NaAgS (space group No. 216); rSCAN; computed smallest direct gap: 0.702 eV
Cu2HgGeS2Te2 (space group No. 42), fixed Cu2HgSnS2Te2 cell; HISS (remark: doubtful); computed smallest direct gap: 0.973 eV
α-SrAl2O4, (010) biaxial strain, ε = -1%; revM11; computed smallest direct gap: 11.62 eV; median energy of the optical transitions: 19.34 eV; vs experiment: unstrained SrAl2O4 (P21): band gap = 6.5 eV
TeO2 (space group Ima2); PBEsol; computed smallest direct gap: 2.623 eV; vs experiment: TeO2 (alpha-TeO2 (paratellurite), P41212): smallest direct gap = 3.79 eV (powder, diffuse reflectance spectroscopy)
SbAs5S3Se6 (space group Cm), +3% uniaxial strain along [100]; HSEsol; computed smallest direct gap: 1.010 eV
Fr2Na3I5 (space group No. 12), (0 1 0) facet, thickness t = 9.9 Å; HSE03; computed smallest direct gap: 3.661 eV
La2Sc2InN5 (space group No. 160), fixed Y2Sc2InN5 cell; HSE06; computed smallest direct gap: 1.135 eV
C16H48Ge4In2P2 (space group No. 2); GW (G0W0@PBE); computed smallest direct gap: 5.604 eV
PbNbNO2 (space group No. 123); HSEsol; computed smallest direct gap: 0.693 eV
AgCuSc2Se4 (space group No. 121), under uniaxial strain of +0.75% in the [001] direction; HSE06; computed smallest direct gap: 2.348 eV
KIrO2 (space group P63/mmc); WC; computed smallest direct gap: 1.952 eV
GeSi5N8 (space group F-43m), -1.6% uniaxial strain along [111]; LDA; computed smallest direct gap: 3.183 eV
RbRhSe2 (space group No. 160), fixed RbRhS2 cell; DD-r2SCANH; computed smallest direct gap: 1.846 eV
chalcopyrite CdSiP2; RS-DDH; computed smallest direct gap: 1.929 eV; vs experiment: smallest direct gap = 2.71 eV (chalcopyrite, 90 K, thermoreflectance)
Hg3Zn5S6Te2 (space group No. 156), under uniaxial strain of +1% in the [0001] direction; r²SCAN (remark: doubtful: the gap is so narrow that the bands may be crossed or inverted); computed smallest direct gap: 0.047 eV
Cu2InGaS4 (space group No. 82), fixed Cu2InGaSe4 cell; PBEsol; computed smallest direct gap: 1.632 eV
niningerite (MgS); HISS; computed smallest direct gap: 5.629 eV
CaGeCl4 (space group No. 12), fixed CaSnCl4 cell; DD-RSH-CAM; computed smallest direct gap: 5.282 eV
SnGeSe2 (space group No. 31), under uniaxial strain of +0.5% in the [100] direction; GW (G0W0@PBEsol); computed smallest direct gap: 1.201 eV
InAl4As4Sb (space group Imm2); AM05; computed smallest direct gap: 0.952 eV
TlAsF6 (space group No. 148), (11-20) facet, thickness t = 11.3 Å; r²SCAN; computed smallest direct gap: 5.388 eV
Al2Si4Se11 (space group No. 2); r2SCANh; computed smallest direct gap: 2.633 eV
BaSnN2 (space group No. 122); SOGGA; computed smallest direct gap: 1.485 eV
Na2Ge2O5 (space group No. 12), fixed Na2Ti2O5 cell; r2SCAN+D3(BJ)-ATM; computed smallest direct gap: 1.476 eV